crystal	space group	case	functional	remark	result	measured
amorphous La55Al25Nb20 oxide	-	-	r2SCAN+rVV10	a learned potential made the glass	density ρ 5.386 g/cm3; elastic modulus 88.668 GPa; mean cationic coordination number ⟨CN⟩ 6.164; mean nearest-neighbour bond distance 2.282 Å; formation energy -3.472 eV atom⁻¹	-
monoclinic Pt3Au2Cu4	C2/m, no. 12	-	PET-OMat-S (machine-learned potential)	without LO-TO splitting	highest-frequency Γ mode without LO–TO splitting 200 cm⁻¹	-
rhombohedral Sc2FeCo3	R-3m, no. 166	+0.8% (0001) biaxial strain	DFT-LDA	-	density of states within about 0.2 eV of the Fermi energy 0.983 states/eV per atom; spin polarisation near the Fermi level -13.81 %; largest single-site spin moment (m_max) 1.524 μB	-
triclinic Ac2Ge2O7	P-1, no. 2	-	r2SCAN meta-GGA	-	density ρ 6.93 g/cm3; formation energy ΔEcp relative to the most competing phases -17 meV atom⁻¹; atomization energy per atom 5.97 eV atom⁻¹	-
tetragonal TlBi2O4Cl	P4/mmm, no. 123	-	r2SCAN meta-GGA	-	Bader volume averaged over Tl sites 15.1 Å³; Bader volume averaged over Bi sites 20.1 Å³; Bader volume averaged over Cl sites 28.6 Å³; Bader volume averaged over O sites 12.7 Å³	-
orthorhombic CoV2O6·2H2O	Pnma, no. 62	-	r2SCAN+U	-	maximum spin moment within an atomic sphere 2.61 μB; stabilization energy of the best altermagnetic state over the best competing magnetic state -0.5 meV per magnetic atom	-
Hf3C	Immm	(103) surface	r2SCAN+rVV10	-	workfunction 3.81 eV	-
cubic SrFeAl3	Pm-3m, no. 221	-	r2SCAN meta-GGA	-	atomic volume 19.8 Å^3/atom	-
ZnBe2Te3	Cc	-	r2SCANh	-	high-frequency dielectric constant 6.96; lowest optical phonon frequency at Γ 60 cm⁻¹; highest phonon frequency at Γ with the non-analytical term correction 481 cm⁻¹	-
orthorhombic Al3Te3I	Pnma, no. 62	-	r2SCAN+rVV10	-	atomic volume 33.0 Å^3/atom	volume 32.67 Å³/atom (diffraction)
tetragonal Ag2ZnO2	P4_32_12, no. 96	-	r2SCAN meta-GGA	-	density of states effective mass for electrons 0.44 m_e; CB effective density of states at 300 K 7.4e+18 cm^-3; E_CB2 − E_CB1 1.74 eV; hole effective mass 1.3 m_e; hole density-of-states effective mass 1.6 m_e; valence band effective density of states Nv at 300 K 4.9e+19 cm^-3	-
triple perovskite barium nickel niobate	-	-	r2SCAN+U	-	thermal pressure coefficient along the a axis at 300 K 4.4 MPa/K; temperature derivative of thermal pressure in the b direction at 300 K 4.4 MPa/K; compressive thermal stress along c per unit temperature rise in a fixed cell at 300 K 4.4 MPa/K	-
orthorhombic Rb2NaInBi2	Ibam, no. 72	-	r2SCAN+rVV10	-	zz component of the Bi electric-field-gradient tensor in its principal axis system -53.7 ×10²¹ V/m²; Bi quadrupolar asymmetry parameter ηQ 0.07; magnitude of CQ(Bi) 548 MHz; position of the highest-frequency peak in the bismuth NQR spectrum 91.3 MHz	-
monoclinic CuAl2(P2O7)2	P2_1/c, no. 14	-	r2SCAN shifted to the HSE06 gap	-	real part of the refractive index for E ∥ b at 589 nm 1.57; n (λ = 589 nm, E nearly ⊥ bc) 1.58; refractive index at 589 nm at 5° to the c axis 1.62	-
Be2(BO3)(OH)·H2O	P1	electrons	r2SCAN with spin–orbit coupling	-	Seebeck coefficient α for a doping density of 1e+18/cm³ at 300 K -415 uV/K; Seebeck coefficient α for a doping density of 1e+19/cm³ at 300 K -223 uV/K; Seebeck coefficient α for a doping density of 1e+20/cm³ at 300 K -74 uV/K	-
orthorhombic Cs2Hg3Se4	Ibam, no. 72	-	r2SCAN+rVV10	-	splitting of the top two valence bands 0.00 eV	-
tetragonal Sn4GeSe5	I4, no. 79	Sb incorporated on the Ge sublattice, 1 out of 4	r2SCAN meta-GGA	-	cell parameter a 9.435 Å; unit cell dimension c 6.033 Å; ⟨d⟩ from the doped site to its 5 NNs 2.906 Å; per-atom volume change ΔV/V0 0.204 %	-
cubic CoNi3Si8	Pm-3m, no. 221	-	r2SCAN meta-GGA	-	high-energy cut-off of the phonon spectrum 56 meV	-
rhombohedral cesium hexafluoroiodate(V) (CsIF6)	R-3, no. 148	Cl incorporated on the F sublattice, 1 out of 18	DFT (PBEsol)	-	calculated widest gap in the density of states around EF 3.671 eV; calculated E_gap (HOMO-LUMO) 3.671 eV	-
trigonal V5Mo	P-3m1, no. 164	+1.2% (0001) biaxial strain	r2SCAN meta-GGA	-	strain perpendicular to the (0001) plane -1.998 %	-
orthorhombic KHo2CuSe4	Cmcm, no. 63	-	r2SCAN+rVV10	-	3p orbital population per K atom (occupied states) 6.0; DOS-weighted average of E − E_VBM over occupied K 3p states -13.73 eV; 5d orbital population per Ho atom (occupied states) 1.9; 3d orbital population per Cu atom (occupied states) 9.7; DOS-weighted average of E − E_VBM over occupied Cu 3d states -1.95 eV; 4p orbital population per Se atom (occupied states) 4.8	-
orthorhombic La3Pd3Ge	Imm2, no. 44	-	r2SCAN meta-GGA	-	density of states at the Fermi level 0.53 per eV per atom	-
monoclinic TiZrS2Se2	C2/m, no. 12	-	r2SCAN+D3(BJ)	-	formation energy per atom -1.54 eV atom⁻¹	-
monoclinic Ti2Pd8Sb	C2/m, no. 12	-	r2SCAN meta-GGA	-	minimum titanium–palladium bond distance d_min 2.61 Å; minimum palladium–antimony bond distance d_min 2.71 Å	-